Simulation summary

compound & symmetry & system & theory & remark & formation energy [eV atom⁻¹] & experiment \\
\hline
lawsonite (CaAl$_{2}$Si$_{2}$O$_{7}$(OH)$_{2}$·H$_{2}$O) & Pnma & - & r2SCAN & - & -2.57 & CaAl2Si2O8(H2O)2 (phase not stated): formation enthalpy = -4858.5 kJ/mol, or -2.6503 eV/atom (298 K) \\
LaMgPt$_{2}$P$_{2}$ & P$\bar{3}$m1 & - & r2SCAN & - & -1.16 & - \\
Ba$_{2}$Pd$_{3}$Sn$_{4}$Ge & P$\bar{4}$m2 & - & r2SCAN & - & -0.66 & - \\
Li2SiO3 & Cmc21 & - & r2SCAN & - & -2.73 & formation enthalpy = -1648.5 kJ/mol (298 K) \\
In$_{2}$Ge$_{2}$O$_{7}$ & P4$_{3}$2$_{1}$2 & - & PBEsol & - & -1.65 & - \\
FeNi$_{4}$Pt$_{3}$ & C2/m & - & r2SCAN & - & -0.12 & - \\
ordered In$_{0.2}$Ga$_{0.8}$As$_{0.2}$P$_{0.2}$Sb$_{0.6}$ & P1 & - & r2SCAN & - & -0.27 & - \\
ZnInAlTeSe$_{3}$ & P1 & - & r²SCAN+rVV10 & - & -0.76 & - \\
ilmenite NiTiO$_{3}$ & - & - & r²SCAN0 & - & -2.82 & formation enthalpy = -287.35 kcal/mol (298 K) \\
Co$_{8}$Ge & I4/mmm & - & r2SCAN & - & 0.03 & - \\
LiScPb$_{2}$O$_{6}$ & P$\bar{3}$1m & - & MACE-MPA-0 (machine-learned potential) & - & -1.73 & - \\
LiFeSi & Pmmn & without spin polarization & r2SCAN & - & -0.02 & - \\
Co$_{2}$Ni$_{2}$GeTi & P4mm & - & r2SCAN & doubtful: it relaxed to a cell whose proportions differ from the given one's by over 8% & -0.01 & - \\
Y$_{8}$Sc & I4/mmm & - & r2SCAN & - & 0.08 & - \\
YAuS2 & R-3m & - & MACE-MPA-0 (machine-learned potential) & - & -1.31 & - \\
Ti$_{2}$O$_{3}$ & C2/c & - & r²SCAN+U & - & -3.15 & Ti2O3 (trigonal, R-3c): formation enthalpy = -1521 kJ/mol (298 K) \\
orthorhombic GeS$_{2}$ & - & - & HSE06 & it relaxed far from the starting structure & -0.39 & GeS2 (P21/c): formation enthalpy = -125 kJ/mol (at 298 K, by fluorine bomb calorimetry) \\
Ca$_{2}$SnBr$_{6}$ & R$\bar{3}$m & - & r²SCAN+rVV10 & - & -1.79 & - \\
AlVO4 & I-4 & - & r2SCAN & - & -2.82 & - \\
TaW3CN3 & Pmm2 & - & r²SCAN+SOC & - & -0.50 & - \\
Cs2Pm2S6U & C2/m, monoclinic & - & r²SCAN+rVV10 & - & -2.05 & - \\
SrYAgSe$_{3}$ & Cmcm & - & r2SCAN & - & -1.75 & - \\
Zn3CdS2Se2 & Cm & - & optB86b-vdW & doubtful: it includes the strain energy of another functional's geometry & -0.73 & - \\
Cs2MgZn2Se4 & C2/m & - & r²SCAN+rVV10 & - & -1.22 & - \\
BaZn$_{2}$Al$_{5}$ & Immm & - & vdW-DF2 & doubtful: it includes the strain energy of another functional's geometry & -0.18 & - \\
ordered CdSe$_{0.8}$S$_{0.2}$ & I$\bar{4}$ & - & r2SCAN & - & -0.77 & - \\
LiGdMo$_{2}$O$_{8}$ & P2/c & - & r2SCAN & - & -2.58 & - \\
Ti$_{2}$IrPd$_{5}$ & Pbam & - & r2SCAN & - & -0.65 & - \\
CoNiPtCu$_{4}$ & C2/c & - & PBEsol & - & 0.03 & - \\
Ti$_{4}$AgAl$_{5}$ & P4/mmm & - & r2SCAN & - & -0.37 & - \\
ScNbGa & P4/nmm & - & r2SCAN & - & -0.49 & - \\
CuInUTe3 & Cmcm & - & r²SCAN+rVV10 & - & -0.59 & - \\